Computed values

When Rb2NaYBr6 (P2_1/c) is calculated with r2SCAN+rVV10, the closest Y–Br contact distance is 2.78 angstrom, the closest Na–Br contact distance is 2.88 angstrom and the closest Rb–Br contact distance is 3.41 angstrom.
When C11H8BrN3O (P-1) is calculated with r2SCAN+rVV10, the formation energy is -0.1 eV per atom.
We ran r2SCAN, against HSE06's band edges on substitutional Ni on the Si site (Ni_Si) in 4H-SiC (P6_3mc) and found that its donor energy level below the bottom of the conduction band is 2.30 eV, its defect acceptor level above the valence band edge is 1.26 eV and its ionization energy of the deepest defect level, measured from the nearer band edge is 1.26 eV.
We ran DFT-r2SCAN on Nb3WMo6 (P21/m) and found that its DOS at the Fermi level (SOC included) is 0.43 per eV per atom.
When Sr2In2Sn (C2/m) is calculated with DFT-r2SCAN, the plasma frequency ωp is 2.59 eV, the rms band velocity at the Fermi level is 5.63 ×10⁵ m/s, the electrical resistivity times electron MFP is 42.0 ×10⁻¹⁶ Ω m², the minimum unscreened plasma frequency is 1.19 eV, the maximum Drude plasma frequency is 3.68 eV and the product of bulk resistivity and mean free path (ρ0λ) along the optimal axis is 21.1 ×10⁻¹⁶ Ω m².
When C14H9ClN2O2S (P-1) is calculated with r2SCAN+rVV10, the B/G is 2.26, the longitudinal sound velocity vL is 3.56 km s⁻¹, the transverse speed of sound is 1.88 km s⁻¹, the average acoustic velocity is 2.10 km s⁻¹, the Debye temperature is 286 K and the amorphous limit of the lattice thermal conductivity is 0.85 W/(m·K).
When BiGaO3 (R3c) is calculated with r2SCAN shifted to the HSE06 gap with spin–orbit coupling, the threshold energy for direct absorption of 1 per micrometer is 4.03 eV, the calculated offset of the absorption onset above the band gap is 0.17 eV, the threshold energy for direct absorption of 10 per micrometer is 4.11 eV, the α_direct at λ = 589 nm is 0.00 per μm and the theoretical maximum power conversion efficiency of a 0.5 μm thick solar cell from direct absorption is 0.0 %.
When Cr2Ta2O11 (R-3m) is calculated with DFT-HSE06, the formation energy is -2.1 eV per atom.
We ran DFT-r2SCAN on SrNiZnGe2 (I-4m2) and found that its plasma frequency ωp is 4.94 eV, its rms band velocity at the Fermi level is 6.70 ×10⁵ m/s, its electrical resistivity times electron MFP is 13.9 ×10⁻¹⁶ Ω m², its minimum unscreened plasma frequency is 4.67 eV, its maximum Drude plasma frequency is 5.43 eV and its product of bulk resistivity and mean free path (ρ0λ) along the optimal axis is 12.4 ×10⁻¹⁶ Ω m².
When Cu(NH3)Cl (I2_13) is calculated with r2SCAN+rVV10, the cell volume per atom is 12 Å³ per atom. As measured, it has a volume of 12.41 Å³/atom (146 K, diffraction).
When KBiO2 (C2/c) is calculated with DFT-r2SCAN, the average phonon frequency of the K atoms is 135 1/cm, the average phonon frequency of the Bi atoms is 106 1/cm and the average phonon frequency of the O atoms is 347 1/cm.
When O vacancy in Mg2Al4Si5O18 (Cccm) (site 16m at 0.08 0.06 0.15) is calculated with DFT-HSE06, the E(0/2+) - E_VBM is 3.06 eV and the E_CBM - E(0/2+) is 3.66 eV.